Calculated properties

Within DFT-HSE06, Y2NiZn (P4/mmm) is found to have a ΘD (elastic) of 282.5 K.
The (112) surface plane of lanthanum iridium carbide LaIrC2 (P4_1) was studied in DFT-r2SCAN, where its E_surf equals 1.22 J m-2.
A neutral vacancy on the Ir sublattice (V_Ir) in W-Mo-Ru-Ir compound WMoRu4Ir2 (Amm2) (supercell of 32 atoms) was studied in OFR2, where its near-Fermi-level density of states (DOS, window half-width ≈ 0.4 eV) equals 0.785 states/eV per atom.
Within DFT-PBEsol, a Zn atom occupying an Au lattice site (Zn_Au) in auricupride (AuCu3) (on 1 of 8 sublattice sites) is found to have a near-Fermi-level density of states (DOS, window half-width ≈ 0.4 eV) of 0.308 states/eV per atom.
Within r2SCAN+rVV10, the lithium thallium tantalum sulfide LiTl2TaS4 (C2) is found to have a hole effective mass along [010] of 0.61 m0, an effective mass of holes at 9° to the a-axis of 0.73 m0 and a m* of holes at 9° from the normal to (001) of 1.5 m0.
Within DFT-r2SCAN, a Pd5In3/AlGaN2(0001) Schottky junction is found to have an interface energy of 1.77 J m-2.
the strontium nickel silicide SrNi2Si3 (Cmcm) was studied in DFT-r2SCAN, where its formation enthalpy equals -0.49 eV atom⁻¹.
Within r2SCAN+rVV10, La4GeSbTe2 (P2/m) is found to have an ε2^inter(3 eV) of 8.3 and an ε2^inter(5 eV) of 9.4.
Within DFT-HSE06, the (100) surface of CrThS3 (Pnma) (ending in 2 S over Th and S, from the bulk band edges) is found to have a surface electron affinity of 3.74 eV.
Y2Cu4P5 (I4/mmm) was studied in DFT-r2SCAN, where its reflectivity (450 nm) equals 36 %, its reflectivity (550 nm) equals 43 %, its reflectivity (633 nm) equals 46 % and its reflectivity (650 nm) equals 47 %.
Within GFN1-xTB (tight binding), GaAl2P2As (P3m1) (+1.5% (0001) biaxial strain) is found to have an energy difference ΔE with respect to the unstrained lattice of 4.050 meV/atom and a direction-averaged in-plane stress σip (positive for tension) of 1.978 GPa.
Mg2Pt (Fd-3m) was studied in DFT-r2SCAN, where its mean atomic volume equals 18.0 Å^3/atom.
Within r2SCAN+rVV10, CdInPSe (R3m) is found to have a κL along a at room temperature (BTE, r2SCAN) of 10.16 W/m·K, a phonon thermal conductivity along b at room temperature from r²SCAN Boltzmann transport calculations of 10.16 W/m·K, a lattice thermal conductivity along [001] at room temperature obtained by solving the BTE with r2SCAN force constants of 8.70 W/m·K, a cutoff MFP giving half of the total lattice thermal conductivity at room temperature by the BTE with the r2SCAN meta-GGA of 130.9 nm, an isotopically pure average lattice thermal conductivity at room temperature (r2SCAN, BTE) of 9.83 W/m·K and a Γ_4ph/Γ_total of heat-carrying phonons at room temperature (r2SCAN, BTE) of 22.9 %.
the Mg-Cu-Ag-Au compound MgCuAgAu (F-43m) was studied in DFT-r2SCAN, where its stiffness matrix element C11 equals 113 GPa, its stiffness matrix element C12 equals 107 GPa and its stiffness matrix element C44 equals 63.1 GPa.
Within r2SCAN+rVV10, a film of monoclinic ScNbO4(010) on hexagonal ZnO(10-10) is found to have a work of separation of 1.82 J m-2, a shortest nearest-neighbor distance across the interface of 1.98 Å and an interface dipole Δ of -0.321 eV.
Within DFT-r2SCAN, FeRh5Ga4 (P4/mmm) is found to have a number of 4p electrons per gallium atom in filled states of 2.1 and a gallium 4p band centre (filled states only, Fermi level at zero) of -4.88 eV.
Within r2SCAN+U, Rb4PuO5 (I4) is found to have a first-neighbor distance r(Pu–O) of 2.00 Å and a first-neighbor distance r(Rb–O) of 2.74 Å.
Within r2SCAN+rVV10, Sr4AsPBr2 (P2/m) (at 300 K) is found to have a third- to second-order force ratio F3/F2 in percent at classical thermal displacements of 19, a four-phonon scattering as a percentage of all scattering of heat-carrying phonons of 19 and a percentage of κ_lat carried by phonon coherences of 6.
Within MS-B86bl, the Zr-Mg-Al compound Zr2MgAl (Pmmm) (lattice parameters set to Zr2ZnAl values) is found to have a near-Fermi-level density of states (DOS, window half-width ≈ 0.2 eV) of 0.747 states/eV per atom and an average vF of 3.377 10⁵ m/s.
Within DFT-r2SCAN, GeO2 (Pna2_1) is found to have a wavenumber of the lowest-lying optical phonon at the Brillouin zone centre (negative if imaginary) of 87.64 cm-1, a direction-averaged optical dielectric constant of 2.687 and an orientationally averaged refractive index in the long-wavelength limit of 1.639. Experiment gives GeO2 (P42/mnm) an electronic permittivity of 4.1 (in the basal plane). Experiment gives GeO2 (quartz, P3121) a refractive index of 1.735.
the silver bismuth iridium oxide AgBi2IrO6 (R3) was studied in DFT-r2SCAN, where its ε2^inter(3 eV) equals 2.7 and its ε2^inter(5 eV) equals 4.4.
the lithium scandium zirconium selenide Li3Sc3ZrSe8 (R-3m) was studied in DFT-r2SCAN (remark: without LO-TO splitting), where its ω_max(Γ) equals 323 cm-1.
the sodium lithium niobium oxide NaLi3Nb4O12 (Im-3m) was studied in DFT-r2SCAN, where its formation enthalpy equals -2.69 eV atom⁻¹.
Within DFT-PBEsol, SrNbNO2 (I4cm) (-1% uniaxial deformation along [110]) is found to have a mean atomic volume of 13.0 Å^3/atom.
Holes in tetradymite (Bi2Te2S) (R-3m) was studied in r2SCAN + spin-orbit coupling (remark: The undoped crystal's own electrons and holes change the coefficient by 10 μV/K or more up to 10¹⁸ per cm³ at 300 K, up to 10¹⁹ at 600 K and up to 10²⁰ at 900 K, and the second set's often at heavier doping and lower temperature too. Those values, of which some even have their sign reversed, hang on the gap, and on giving electrons and holes the same relaxation time. r2SCAN usually makes a gap too narrow. HSE06 gives these bands a gap of 0.18 eV), where its max. power factor/τ (T = 300 K) equals 12 ×10¹⁰ W/(m K² s), its max. power factor/τ (T = 600 K) equals 34 ×10¹⁰ W/(m K² s) and its max. power factor/τ (T = 900 K) equals 65 ×10¹⁰ W/(m K² s).
the Pu-Pt compound PuPt3 (Pm-3m) was studied in DFT-r2SCAN, where its saturation magnetic polarisation Js equals 0.72 T and its spin polarization at EF equals 91 %.
The (010) surface plane of La-Ir-Ga compound La5IrGa2 (Pbam) (6.0 Å thick layer) was studied in DFT-HSE06 (remark: doubtful: it includes the strain energy of another functional's geometry), where its E_surf equals 0.80 J m-2.
Within DFT-HSE06, the sodium strontium hafnium sulfide Na2SrHfS4 (P2/m) is found to have a calculated direct gap Eg^dir of 2.24 eV, a calculated band gap in the presence of spin-orbit coupling of 2.24 eV and a calculated SOC-corrected minimum direct gap of 2.24 eV.
Cd3O2S (Cc) was studied in strained cells' stresses (r2SCAN), where its AMSET input longitudinal modulus equals 109 GPa.
Within r2SCAN + spin-orbit coupling, Cu2Te2Se5 (C2/m) (remark: The undoped crystal's own electrons and holes change the coefficient by 10 μV/K or more up to 10²¹ per cm³ at 300 K, up to 10²¹ at 600 K and up to 10²¹ at 900 K, and the second set's often at heavier doping and lower temperature too. Those values hang on the overlap, and on giving electrons and holes the same relaxation time. r2SCAN can close a real gap) is found to have an undoped Seebeck coefficient along the third-best conducting direction at room temperature of 1 μV K⁻¹, an undoped Seebeck coefficient along the third-best conducting direction at 600 K of 2 μV K⁻¹ and an undoped Seebeck coefficient along the third-best conducting direction at 900 K of 7 μV K⁻¹.
Within DFT-r2SCAN, the La-Sn compound La5Sn3 (P6_3/mcm) is found to have an electric field gradient Vzz at Sn of 8.42 ×10²¹ V/m² and a (Vxx − Vyy)/Vzz at the Sn site of 0.31.
Within DFT-r2SCAN, CaC2-type BaO2 is found to have a magnitude of CQ(O) of 18.1 MHz and a position of the highest-frequency peak in the oxygen NQR spectrum of 5.44 MHz.